First-principles data

We ran r2SCAN+rVV10 on AlSeBr in Pca21 and found that its calculated density is 3.69 g/cm3, its ΔE vs. competing phases is -14 meV per atom and its cohesive energy (E_coh) is 3.76 eV per atom. In the lab, AlSeBr (monoclinic, P21/m) shows a density of 2.98 g/cm³.
We ran r2SCAN+U on FeNbV2O8 in Cmmm and found that its mean atomic volume is 10.5 Å³/atom.
When IrRhO₄ in Cmmm is calculated with PET-OMAD-S (machine-learned potential), the min. optical phonon freq. at Γ (imag. as negative) is 135.8 cm⁻¹.
When PbNaRb₂As₂ in Ibam is calculated with r²SCAN, the mean atomic volume is 33.3 Å³/atom.
When TlOH in P-3m1 is calculated with vdW-DF-cx, the enthalpy of formation is -0.76 eV per atom. Experimentally, TlOH (phase not stated) has a formation enthalpy of -238.9 kJ/mol (298 K).
We ran DFT-LDA on AlCaSiH in P3m1 and found that its enthalpy of formation is -0.48 eV per atom.
We ran r2SCAN+rVV10 on Na3AlF6 in R-3 and found that its calculated density is 2.84 g/cm3, its ΔE vs. competing phases is 12 meV per atom and its cohesive energy (E_coh) is 4.67 eV per atom. When Na3AlF6 (cryolite, P21/c) is measured, the density is 2900 kg/m³ (298 K).
When CdZnSnF6 in P-421m is calculated with r²SCAN, the enthalpy of formation is -2.44 eV per atom.
When TiPbS₃ in Pnma is calculated with r²SCAN, the enthalpy of formation is -1.15 eV per atom.
When CuLi₂Sb in F-43m is calculated with GGA-PBEsol, the a is 6.254 angstrom, the calculated density is 5.410 g/cm3, the average nearest-neighbor distance ⟨d_NN⟩ is 2.708 angstrom, the distance from copper to the closest atom in its first coordination shell is 2.708 angstrom and the longest Cu–neighbour distance in the first coordination sphere is 2.708 angstrom.
We ran GGA-PBEsol on Heusler InAu₂Zr and found that its mean atomic volume is 18.9 Å³/atom. Experimentally, InAu2Zr (Fm-3m) has a volume of 19.05 Å³/atom (diffraction).
We ran r²SCAN on FeWP in Pnma (remark: the magnetic order is undecided) and found that its maximum magnetic moment on an individual atom is 0.17 μB, its volume magnetization μ_0M is 0.00 T, its spin polarization ratio at the Fermi energy (absolute value) is 0.0 % and its energetic preference for ferromagnetism over the lowest-lying alternative ordering is -1 meV per magnetic atom.
When the (001) surface of CsBaI3 in Pnma (10.1 Å film) is calculated with HSE06@PBE, the E_vac − E_VBM is 6.18 eV.
We ran r²SCAN on AgCsF₅ in P4/nmm and found that its calculated density is 4.23 g/cm3, its ΔE vs. competing phases is 28 meV per atom and its cohesive energy (E_coh) is 2.80 eV per atom.
We ran r2SCANh on TiRaO₃ in R3m and found that its theoretical band gap is 4.17 eV.
When Cu₃Pt in Pm-3m is calculated with GGA-PBEsol, the incompressibility is 197 GPa.
When FeH(OH)F₂·H₂O in Cm is calculated with r2SCAN+rVV10, the magnetization M is 0.00 μB/atom.
When TiPb₃O₆ in P4bm is calculated with GGA-PBEsol, the magnetization M is 0.00 μB/atom.
When GdScCl6 in R-3 is calculated with r²SCAN, the incompressibility is 20 GPa.
When potassium hexafluoroaurate in R-3 is calculated with r²SCAN, the decomposition energy per F₂ released is 1.79 eV per molecule and the mass loss as F₂ in the first decomposition step is 10.9 %.
When Mn₃Sc₃SiAs₂ in P-62m is calculated with r²SCAN, the calculated density is 5.36 g/cm3, the ΔE vs. competing phases is 15 meV per atom, the cohesive energy (E_coh) is 4.49 eV per atom and the total DOS at the Fermi energy is 0.44 per eV per atom.
We ran HSE on HgIF in P-6m2 and found that its theoretical band gap is 0.00 eV.
We ran a learned potential, harmonic, on a structure that the potential relaxed and DFT didn't on KIO3 in I23 and found that its MLIP-predicted lowest ω_opt(Γ) (< 0 if imaginary) is -36 cm⁻¹, its ML-potential frequency of the top Gamma-point phonon excluding the LO shift is 823 cm⁻¹, its phonon ω_min over cell-doubling q (ML potential, < 0 if imaginary) is -47 cm⁻¹, its imaginary soft-mode frequency from an ML potential (most negative value, 0 if none) is -47 cm⁻¹ and its maximum phonon frequency (machine-learning potential) is 836 cm⁻¹.
We ran RPBE on C15 Rh₂La (111) in Fd-3m and found that its RPBE adsorption energy of C is 1.20 eV.
We ran PBEsol with the coupling to phonons on NbS in I41md and found that its Sommerfeld coefficient is 4.13 mJ/(mol K²).
When AlIn₅N₆ (10-10) in P31m (15.6 Å thick) is calculated with GGA-PBEsol, the theoretical minimum direct band gap is 0.521 eV.
We ran DFT-LDA on MgSc in Pm-3m (at the lattice parameters of ScAg) and found that its incompressibility is 91 GPa.
We ran VASP (PBEsol with hybrid band edges) on GaSb–AlSb alloy (40% AlSb) doped with Zn to 10^19.33 cm⁻³, grown at 700 °C, anion share 0 and a hydrogen partial pressure of 10^−3 bar, with a post-growth anneal at 350 °C and found that its acceptor binding energy is 0.0198 eV and its common logarithm of the solubility per cubic centimeter is 19.85.
We ran an optimally tuned hybrid (PBE-based) on strontium iodate in P-3 and found that its short-range HFX fraction α_SR (tuned) is 26.1 % and its spread Ω of the Wannier function used in the optimal tuning is 1.96 Å².
We ran GGA-PBEsol on AcLiSb₂Se in P4/nmm and found that its mean atomic volume is 26.0 Å³/atom.
When ZnMg₂P₂ in P2/m is calculated with HSE, the theoretical E_g (direct) is 1.64 eV.
When MgPd6SnB in F-43m is calculated with r2SCAN, Reuss's bound at 300 K, the r2SCAN Reuss-averaged bulk modulus at room temperature is 147.4 GPa.